Computed values

Within r2SCAN+U, Co1 Ge1 O6 Ru1 (space group P3̄1c, #163) is found to have a 3d orbital population per Co atom (occupied states) of 7.1, a band center ε_3d − EF of occupied Co states of -3.01 eV, a 4s orbital population per Ge atom (occupied states) of 0.6, a band center ε_4s − EF of occupied Ge states of -7.87 eV, a 4p orbital population per Ge atom (occupied states) of 0.8 and a band center ε_4p − EF of occupied Ge states of -5.43 eV. Holes in the valence band of Au1 O6 Sm3 (space group P1̄, #2) was studied in r2SCAN + spin-orbit coupling, where its Seebeck coefficient (1e+18 cm⁻³ doping, 900 K) equals 776 uV/K, its Seebeck coefficient (1e+19 cm⁻³ doping, 900 K) equals 578 uV/K, its Seebeck coefficient (1e+20 cm⁻³ doping, 900 K) equals 380 uV/K and its Seebeck coefficient (1e+21 cm⁻³ doping, 900 K) equals 185 uV/K. zircon-type LuVO4 (space group I41/amd) (at 600 K) was studied in r²SCAN, where its 3rd-order/2nd-order force ratio in percent for thermal displacements with classical statistics equals 19, its four-phonon scattering as a percentage of all scattering of heat-carrying phonons equals 13 and its percentage of κ_lat carried by phonon coherences equals 14. Al2 Pt8 Rh1 (space group C2/m, #12) was studied in r²SCAN, where its volume equals 15 Å3/atom. Ba3 Sn2 Zn2 (space group C2/m, #12) was studied in r²SCAN, where its C44 equals 20.5 GPa, its C55 equals 16.3 GPa, its C66 equals 11.6 GPa, its C15 equals 8.2 GPa, its C25 equals -2.6 GPa and its C35 equals 4.4 GPa. Within r²SCAN, Ni2 Y3 (space group R3̄, #148) is found to have a volume of 23 Å3/atom. Measurements on Ni2 Y3 (P41212) find a volume of 23.09 Å³/atom (diffraction). Mg1 Pb4 S5 (space group R3m, #160) was studied in PBEsol, where its electron effective mass m* equals 0.90 m₀. ZnBeTe2 (space group Pmc21) was studied in r2SCAN+rVV10 and r2SCAN (remark: signs depend on the cell's orientation), where its piezoelectric coefficient e15 equals 0.03 C/m², its piezoelectric coefficient e24 equals 0.02 C/m², its piezoelectric coefficient e31 equals 0.03 C/m², its piezoelectric coefficient e32 equals 0.04 C/m² and its piezoelectric coefficient e33 equals -0.19 C/m². Within r²SCAN, La2 Pd1 Pt1 Zn1 (space group P2₁/m, #11) is found to have a 5d orbital population per La atom (occupied states) of 2.2, a band center ε_5d − EF of occupied La states of -2.40 eV, a 4f orbital population per La atom (occupied states) of 0.2, a band center ε_4f − EF of occupied La states of -2.25 eV, a 4d orbital population per Pd atom (occupied states) of 9.3 and a band center ε_4d − EF of occupied Pd states of -3.19 eV. ordered Mg₀.₅Hg₀.₅Te (space group R3m, #160) was studied in AMSET without the carriers' screening of phonons (r2SCAN's bands fitted to HSE06's, with spin-orbit coupling), where its S (AMSET, ne = 10¹⁹ cm⁻³, T = 900 K) equals -151 uV/K, its inverse electron lifetime due to polar phonons in the impurity-free crystal at 900 K equals 108.2 per ps and its fraction of electron scattering due to polar phonons in the pure crystal at 900 K equals 95 %. Within r²SCAN, Sr3Al8 (space group Immm) is found to have a 3p orbital population per Al atom (occupied states) of 2.5 and a band center ε_3p − EF of occupied Al states of -2.44 eV. Within HSE06+BSE, Ba2 Mn1 O6 Zr1 (space group Fm3̄m, #225) (remark: not the ground state) is found to have an Eb (lowest direct exciton) of 1.098 eV. Within r²SCAN, Ir1 La1 Mn1 Si2 (space group I4̄m2, #119) is found to have a plasma energy ħω_p of 2.15 eV, an rms electron group velocity at EF of 3.00 ×10⁵ m/s, a bulk resistivity × electron mean free path of 34.1 ×10⁻¹⁶ Ω m², an ωp,min of 2.09 eV, a highest plasma frequency ωp in any direction of 2.19 eV and a product of resistivity and electron mean free path along the most favourable axis of 33.0 ×10⁻¹⁶ Ω m². P-62m TaN(10-11) on I41/a SrWO4(001) was studied in r2SCAN+rVV10, where its shortest interatomic distance across the interface equals 2.04 Å and its interfacial dipole energy equals 1.05 eV. Rb3Y(BO3)2 (space group P-3m1) was studied in r²SCAN, where its zz component of the Y electric-field-gradient tensor in its principal axis system equals 2.70 ×10²¹ V/m², its Y quadrupolar asymmetry parameter ηQ equals 0.00, its zz component of the B electric-field-gradient tensor in its principal axis system equals 2.66 ×10²¹ V/m², its B quadrupolar asymmetry parameter ηQ equals 0.00, its magnitude of CQ(B) equals 2.61 MHz and its highest B NQR frequency equals 1.31 MHz. Electrons in BaAlF5 (space group P212121) was studied in r2SCAN + spin-orbit coupling, where its Seebeck coefficient (1e+18 cm⁻³ doping, 600 K) equals -494 uV/K, its Seebeck coefficient (1e+19 cm⁻³ doping, 600 K) equals -298 uV/K and its Seebeck coefficient (1e+20 cm⁻³ doping, 600 K) equals -126 uV/K.